Computed values

Within r2SCAN meta-GGA, Gd2Pd6Si (space group R-3m) is found to have a formation energy relative to the convex hull of 0.0 meV atom⁻¹, a cohesive energy of 5.04 eV per atom, an electronic density of states at the Fermi level N(E_F) of 0.32 per eV per atom, a γ_band of 6.84 mJ/(mol K²) and a ρ of 10.25 g/cm^3.

Measurements on CoGe (Ni3Sn4 type, C2/m) find a density of 8.24 g/cm³ (pycnometric). cobalt monogermanide (CoGe) (space group P6_3/mmc, No. 194) was studied in r2SCAN meta-GGA, where its formation energy relative to the convex hull equals 112 meV atom⁻¹, its cohesive energy equals 4.30 eV per atom, its electronic density of states at the Fermi level N(E_F) equals 0.54 per eV per atom, its γ_band equals 2.54 mJ/(mol K²) and its ρ equals 8.18 g/cm^3.

Within r2SCAN+rVV10, Ba3Pt (space group Cmcm, No. 63) is found to have a formation energy relative to the convex hull of 63 meV atom⁻¹, a cohesive energy of 3.67 eV per atom, an electronic density of states at the Fermi level N(E_F) of 0.61 per eV per atom, a γ_band of 5.80 mJ/(mol K²), a ρ of 5.80 g/cm^3 and an energy of formation including the spin-orbit interaction of -0.445 eV per atom.

CoGa5Zr (space group P4/mmm, No. 123) was studied in PBEsol+DMFT, where its electronic heat capacity coefficient equals 6.797 mJ/(mol K²).

Within r2SCAN meta-GGA, LaPRh (space group P2_13, No. 198) is found to have a formation energy relative to the convex hull of 8 meV atom⁻¹, a cohesive energy of 5.64 eV per atom, an electronic density of states at the Fermi level N(E_F) of 0.41 per eV per atom, a γ_band of 2.94 mJ/(mol K²) and a ρ of 7.24 g/cm^3.

O25Ta9V (space group I-4, No. 82) was studied in r2SCAN meta-GGA, where its phonon entropy S_ph(50 K) equals 49 J/(mol K), its phonon entropy S_ph(100 K) equals 175 J/(mol K), its phonon entropy S_ph(200 K) equals 458 J/(mol K), its phonon entropy S_ph(298 K) equals 696 J/(mol K), its phonon entropy S_ph(600 K) equals 1211 J/(mol K) and its phonon entropy S_ph(1000 K) equals 1631 J/(mol K).

PtRhTa2 (space group Cmmm, No. 65) was studied in PBEsol+DMFT, where its electronic heat capacity coefficient equals 6.672 mJ/(mol K²).

Within PBEsol+DMFT, RuPt3 (space group P4/nmm) is found to have an electronic heat capacity coefficient of 15.056 mJ/(mol K²).

Within r2SCAN meta-GGA, B2NiRuSr (space group I-4m2, No. 119) is found to have a formation energy relative to the convex hull of 0.0 meV atom⁻¹, a cohesive energy of 5.45 eV per atom, an electronic density of states at the Fermi level N(E_F) of 0.12 per eV per atom, a γ_band of 1.45 mJ/(mol K²) and a ρ of 5.94 g/cm^3.

AuRhS2 (space group R-3m, No. 166) was studied in DFT (PBEsol), where its entropy at 298.15 K equals 120.04 J/(mol K).

Cu9Al4 was studied in r2SCAN meta-GGA, where its relative formation volume equals -3.79 %, its energy of formation ΔE_f equals -289 kJ/mol, its energy with respect to the most stable combination of other phases equals -25 kJ/mol, its Young's modulus equals 204 GPa, its bulk modulus equals 147 GPa and its modulus of elasticity in shear equals 80 GPa.

Measurements on Cu4O3 (I41/amd) find a volume of 12.09 Å³/atom (diffraction) and a density of 6.04 g/cm³ (paramelaconite, tetragonal). Within r2SCAN meta-GGA, Cu4O3 (space group I4_1/amd, No. 141) is found to have an equilibrium volume at room temperature of 11.93 A^3/atom, a mass density at room temperature of 6.01 g/cm^3, a bulk modulus K_0 in the static approximation of 132 GPa, a K(T = 0 K) of 129 GPa, a K(T = 300 K) of 128 GPa and an isobaric heat capacity at room temperature of 140.7 J/(mol K).

In the lab, TbB2 (P6/mmm) shows a density of 8.34 g/cm³ (hexagonal, theoretical density). TbB2 (space group P6/mmm) was studied in r2SCAN meta-GGA, where its formation energy relative to the convex hull equals 17 meV atom⁻¹, its electronic density of states at the Fermi level N(E_F) equals 0.30 per eV per atom, its γ_band equals 2.13 mJ/(mol K²) and its ρ equals 8.13 g/cm^3.

Experimentally, ZrCl4 (P2/c) has a heat capacity of 119.8 J/(mol K) (single crystal, 298 K). zirconium chloride (ZrCl4) (space group P2/c, No. 13) was studied in r2SCAN+rVV10, where its molar heat capacity at constant volume at 50 K equals 44.5 J/(mol K), its molar heat capacity at constant volume at 100 K equals 77.5 J/(mol K), its molar heat capacity at constant volume at 200 K equals 105.5 J/(mol K), its molar heat capacity at constant volume at 298 K equals 115.0 J/(mol K), its molar heat capacity at constant volume at 600 K equals 122.0 J/(mol K) and its molar heat capacity at constant volume at 1000 K equals 124.0 J/(mol K).

Within r2SCAN meta-GGA, B2Ir5Mg2Rh (space group P4/mbm, No. 127) is found to have a formation energy relative to the convex hull of 51 meV atom⁻¹, a cohesive energy of 6.05 eV per atom, an electronic density of states at the Fermi level N(E_F) of 0.53 per eV per atom, a γ_band of 12.4 mJ/(mol K²), a ρ of 14.26 g/cm^3 and an energy of formation including the spin-orbit interaction of -0.350 eV per atom.

amorphous Sn43In33Ga24 oxide was studied in r2SCAN+rVV10 (remark: a learned potential made the glass), where its phonon entropy at room temperature equals 2.44 k_B per atom and its zero-point vibrational energy equals 66.7 meV atom⁻¹.